DFT results

formula & space group & case & method & remark & mean electron mass [electron masses] & measured \\
\hline
MgCdSn2O6 & R3 & - & GGA-PBE & - & 0.22 & - \\
Mg$_{2}$InTe$_{2}$I$_{3}$ & P3m1 & - & r2SCAN+rVV10 & - & 0.50 & - \\
zinc blende aluminum phosphide & - & +1.6% strain applied along the [001] axis & DFT-LDA & - & 0.32 & - \\
zinc blende cadmium telluride & - & - & revPBE+D3(BJ) & - & 0.07 & electron mass = 0.1 m_e (zincblende) \\
YBi$_{3}$O$_{2}$S$_{4}$ & P4mm & - & r2SCAN+rVV10 & - & 0.31 & - \\
BeHgS$_{2}$ & R3m & +3.6% strain applied along the [0001] axis & GGA-PBE & - & 0.13 & - \\
GaBiO$_{4}$ & P3$_{1}$21 & - & GGA-PBEsol & - & 0.40 & - \\
Sr$_{2}$LuSbO$_{6}$ & P2$_{1}$/c & - & r²SCAN & - & 0.41 & - \\
InYNAs & P3m1 & - & GGA-PBEsol & - & 0.14 & - \\
KO$_{3}$Br & R3m & +3.6% biaxial strain parallel to (0001) & GLLB-SC & - & 0.76 & - \\
boron thiophosphate (BPS$_{4}$) & I$\bar{4}$ & - & r²SCAN & - & 1.95 & - \\
Ba2YPaO6 & Fm-3m & - & r²SCAN & or more & 50.00 & - \\
LiMnSb & F-43m & - & r2SCAN+rVV10 & - & 0.79 & - \\
indium oxide (In$_{2}$O$_{3}$) & R$\bar{3}$ & +3.6% shear, axes [0001] and [11$\bar{2}$0] & BLYP+D3(BJ) & - & 0.14 & unstrained In2O3 (cubic, Ia-3): electron mass = 0.3 m_e \\
wurtzite boron nitride & - & - & GGA-PBEsol & - & 0.41 & - \\
ScInSe$_{2}$Te & R3m & - & PBE+D3(BJ) & doubtful: the gap is so narrow that the bands may be inverted & 0.40 & - \\
LuSeCl & Pmmn & - & r2SCAN+rVV10 & - & 1.05 & - \\
LuAlGeO$_{5}$ & Pbam & - & r²SCAN & - & 0.47 & - \\
zincite (zinc oxide) & - & +1.6% biaxial strain parallel to (0001) & PBEsol+U & - & 0.17 & unstrained ZnO (P63mc): electron mass = 0.3 m_e \\
fluorite cadmium fluoride & Fm$\bar{3}$m & - & DFT-LDA & - & 0.37 & electron mass = 0.4 m_e \\
Ba$_{2}$Mg$_{4}$Bi$_{3}$As & Cm & - & DFT-LDA & doubtful & 0.31 & - \\
BeZnS2 & P-4m2 & +1% uniaxial strain along [100], other dimensions held & r²SCAN & - & 0.41 & - \\
antifluorite lithium sulfide & - & - & GLLB-SC & - & 0.42 & - \\
3R-LaCuO$_{2}$ & - & - & GGA-PBEsol & - & 0.74 & - \\
beta-Si3N4 & P63/m & - & r²SCAN & - & 0.50 & Si3N4 (amorphous): electron mass = 0.5 m_e (film, approximate value) \\
AgScF$_{4}$ & R$\bar{3}$m & using the NaScF$_{4}$ cell parameters & r²SCAN & - & 0.59 & - \\
silica (SiO$_{2}$) & P6$_{3}$22 & -1.5% biaxial strain parallel to (11$\bar{2}$0) & r²SCAN & - & 0.55 & SiO2 (amorphous): electron mass = 0.5 m_e (film, tunnelling effective mass, thermally grown thin oxide, Fowler-Nordheim tunnelling) \\
AlBN2 & Cm & - & GLLB-SC & - & 0.76 & - \\
Pb$_{3}$HfTi$_{2}$O$_{9}$ & Cmmm & - & optB88-vdW & doubtful & 0.73 & - \\
2H-SnS2 & P-3m1 & -2% biaxial strain in the (0001) plane & PBE+D3 & - & 0.39 & - \\
K2PbIn2O6 & C2/m & - & r²SCAN & - & 0.41 & - \\
rock-salt NaCl & Fm-3m & - & WC & - & 0.39 & - \\